Simulation summary

Task: estimate the PET-MAD-S 1.6 (machine-learned potential) result for monoclinic Ti2Nb3MoSi2 (titanium niobium molybdenum silicide) in C2, No. 5.
Answer: V/N 16 A^3/atom

Task: estimate the r2SCAN+D3(BJ)-ATM result for tetragonal BaPdGe3 (barium palladium germanide) in I4mm, No. 107.
Answer: V/N 22 A^3/atom

When Al2O3 (R-3c) is measured, the volume is 8.49 Å³/atom (diffraction).
Task: estimate the DFT-PBEsol result for hexagonal Al2O3 (aluminum oxide) in P63/mmc, No. 194.
Answer: V/N 9 A^3/atom

Q: What does DFT (r2SCAN) give for orthorhombic RbCuHfSe2S in Cmcm, No. 63?
A: The V/N is 24 A^3/atom.

Task: estimate the PET-OMat-S (machine-learned potential) result for orthorhombic Al2Ga3Sb3Se3 in Pmm2, No. 25.
Answer: V/N 29 A^3/atom

Q: What does DFT (r2SCAN) give for orthorhombic Zr2IrZn intermetallic in Amm2, No. 38?
A: The V/N is 19 A^3/atom.

Task: estimate the hybrid DFT (HSE06) result for triclinic Bi12Ta3ReO28 (bismuth tantalum rhenium oxide) in P1, No. 1.
Answer: V/N 15 A^3/atom

Q: What does hybrid DFT (HSE06) give for Ca3PtO4 in I4/mmm?
A: The V/N is 14 A^3/atom.

Q: What does DFT (r2SCAN) give for monoclinic NaNi4H8 (sodium nickel hydride) in C2/m, No. 12?
A: The V/N is 9 A^3/atom.

Q: What does hybrid DFT (HSE06) give for trigonal ordered InP0.75As0.25 in P3m1, No. 156?
A: The V/N is 26 A^3/atom.

Q: What does DFT (r2SCAN) give for tetragonal Ag2TiSiO5 in P4/nmm, No. 129?
A: The V/N is 13 A^3/atom.

Q: What does DFT (LDA) give for CdIn2SiN4 in I-42m (at 10 GPa)?
A: The V/N is 13 A^3/atom.